Simulation summary

PBEsol predicts that Ag2NiO2 (space group P-3m1) has a volume of 12.2 Å³/atom. In experiments on Ag2NiO2 (R-3m), the volume is 11.82 Å³/atom (diffraction).